| formula | symmetry | system | expt. | method | remark | result |
|---|---|---|---|---|---|---|
| tetragonal Er₄UC₄ | I4/m | - | - | DFT-r2SCAN | 4f moments left out | magnetic moment per atom 0.00 Bohr magnetons per atom |
| Zn₀.₅₇Al₀.₁₈Si₀.₁₈Sn₀.₀₇O₁.₃₄ glass | - | - | - | r2SCAN+rVV10 | a learned potential made the glass | site-averaged Al Born charge 2.78 e; site-averaged O Born charge -1.90 e; site-averaged Si Born charge 3.21 e; site-averaged Sn Born charge 3.82 e; site-averaged Zn Born charge 2.11 e |
| rhombohedral SrRh(BO₃)₂ | R-3 | - | - | DFT-r2SCAN | - | main component Vzz of the EFG tensor at B 2.72 ×10²¹ V/m²; (Vxx − Vyy)/Vzz at the B site 0.00; magnitude of CQ(B) 2.67 MHz; highest ν_NQR(B) 1.34 MHz; main component Vzz of the EFG tensor at O 8.54 ×10²¹ V/m²; (Vxx − Vyy)/Vzz at the O site 0.75 |
| orthorhombic cesium tetraiodocadmate | Pnma | - | - | r2SCAN+rVV10 | - | main component Vzz of the EFG tensor at Cd -1.80 ×10²¹ V/m²; (Vxx − Vyy)/Vzz at the Cd site 0.79 |
| trigonal Li₂V₂Se₃S | P3m1 | - | - | r2SCAN shifted to the HSE06 gap | - | refractive index in the long-wavelength limit 3.24; ε_inf 10.5; real part of the complex refractive index at 589 nm 3.41; birefringence in the long-wavelength limit 0.845; birefringence at 589 nm 1.365; E_onset (direct absorption, α = 1/μm) 1.36 eV |
| orthorhombic arsenic trisulfide | Pmn2₁ | - | As2S3 (P21/c): volume 23.14 Å³/atom (diffraction) | rVV10 | - | volume per atom 26.5 Å3/atom |
| rhombohedral NaRb₂TlF₆ | R-3 | biaxially strained by -0.75% in the (0001) plane | - | DFT-r2SCAN | - | ε(0) 8.7 |
| C16H14N2O4Zn | P-1 | - | - | r2SCAN+rVV10 | - | energy above the ground-state hull 189 meV atom⁻¹; cohesive energy 5.09 eV/atom; density 1.60 g/cc |
| Sc2MgAl | P4/mmm | - | - | DFT-r2SCAN | - | orbital-resolved DOS at EF for Sc 3d (eV⁻¹ per Sc atom) 1.06; orbital-resolved DOS at EF for Al 3p (eV⁻¹ per Al atom) 0.21 |
| orthorhombic BaFePtP₂ | F222 | ε_[110] = -1.5%, uniaxial | - | DFT-HSE06 | - | density of states within about 0.4 eV of the Fermi energy 0.351 states/eV per atom; maximum local spin moment 3.192 μB; E_strain 0.973 meV atom⁻¹; uniaxial stress σ (positive in tension) -1.034 GPa |
| ZrP2O6F2 | P-3m1 | holes | - | HSE06+SOC | - | thermoelectric power (TEP) at 300 K with doping of 1e+18 per cubic centimetre 646 uV/K; thermoelectric power (TEP) at 300 K with doping of 1e+19 per cubic centimetre 448 uV/K; thermoelectric power (TEP) at 300 K with doping of 1e+20 per cubic centimetre 253 uV/K; thermoelectric power (TEP) at 300 K with doping of 1e+21 per cubic centimetre 75 uV/K |
| Gd3CuO6 | P-1 | - | - | DFT-r2SCAN | - | energy above the ground-state hull 14 meV atom⁻¹; cohesive energy 6.27 eV/atom; density 7.85 g/cc |
| amorphous Si56Ge23Na21 oxide | - | - | - | r2SCAN+rVV10 | a learned potential made the glass | electronic dielectric constant 2.30; static relative permittivity 5.57 |
| rhombohedral PbSc₃(BO₃)₄ | R32 | - | - | DFT-r2SCAN | - | heat of formation -2.90 eV/atom |
| monoclinic RbGaS₂ | C2/c | at T = 300 K | - | r2SCAN+rVV10 | - | lattice thermal conductivity (kL) 1.2 W m-1 K-1; lattice thermal conductivity without isotope scattering 1.2 W m-1 K-1; lattice thermal conductivity at a crystallite size of 100 nm 0.88 W m-1 K-1; thermal diffusivity due to phonons 0.79 mm²/s; isochoric heat capacity Cv 1.47 MJ/(m³ K); anharmonic phonon line width in % of frequency (heat-capacity-weighted average) 3.6 |
| In2GaAlSe6 | C2/c | - | - | r2SCAN+rVV10 | - | energy above the ground-state hull 51 meV atom⁻¹; cohesive energy 3.55 eV/atom; density 5.16 g/cc |
| monoclinic SnTa₂O₆ | C2/c | oxygen vacancy diffusion, ion charge: -2, path: the easiest that leads in all three directions | - | r2SCAN on a learned potential's paths | - | 3D migration barrier 2.00 eV |
| AgInGeTe4 | I-4 | Ge vacancy, in the growth that favours it most | - | r2SCAN+rVV10 with HSE06 band edges | further charges may be stable | E_f(q = -4, EF = E_VBM) 6.68 eV |
| P4/mmm MnAl(201) grown on Pm-3m CsPbF₃(110) | - | - | - | r2SCAN+rVV10 | - | shortest nearest-neighbour distance across the interface 1.77 Å; dipole potential step across the interface 0.11 eV |
| monoclinic ZrAgAu₆ | C2/m | - | - | DFT-r2SCAN | - | unscreened plasma frequency 4.48 eV; rms Fermi velocity ⟨v_F²⟩^(1/2) 5.94 ×10⁵ m/s; ρ0 × λ 15.8 ×10⁻¹⁶ Ω m²; plasma frequency along the direction where it is lowest 4.14 eV; maximum Drude plasma frequency 4.77 eV; ρλ product along the best axis 14.5 ×10⁻¹⁶ Ω m² |
| Cs2InBi2 | C2/m | - | - | r2SCAN+rVV10 | - | Fermi-level DOS including spin-orbit effects 0.16 per eV per atom |
| monoclinic C₁₄H₁₄CdN₆O₃S₂ | C2/c | - | - | r2SCAN+rVV10 | - | energy above the ground-state hull 192 meV atom⁻¹; cohesive energy 4.85 eV/atom; density 1.89 g/cc |
| monoclinic HgBiSb | P2₁/m | - | - | r2SCAN+rVV10 | - | unscreened Drude ħω_p 2.51 eV; lowest of the three principal unscreened plasma energies 2.40 eV; energy of the lowest plasmon mode 0.52 eV; spectral width of the transmission window above the plasmon 0.12 eV; solar absorptance of an opaque sample 51 %; luminous transmittance of a 10 nm thick film 14 % |
| rock-salt lead polonide(110) surface | - | 9.3 Å thin film | - | LDA+SOC | doubtful: it includes the strain energy of another functional's geometry | surface energy 0.33 J/m2 |